DFT results

NbRh3 intermetallic (space group Pm-3m), (111) in-plane biaxial strain of -1%
functional: HISS
calculated VBM–CBM gap: 0.00 eV

Ga4SbP3 (space group Amm2)
functional: DD-r2SCANH with spin-orbit coupling
calculated VBM–CBM gap: 0.85 eV

Cu2CdGeS4 (space group I-42m)
functional: r2SCAN+rVV10
calculated VBM–CBM gap: 0.79 eV
expt.: Cu2CdGeS4 (orthorhombic wurtzite-like, Pmn21): band gap 2.05 eV (quoted from earlier experiment)

SiTe2O8 (space group C2)
functional: HSE06 hybrid DFT
calculated VBM–CBM gap: 3.44 eV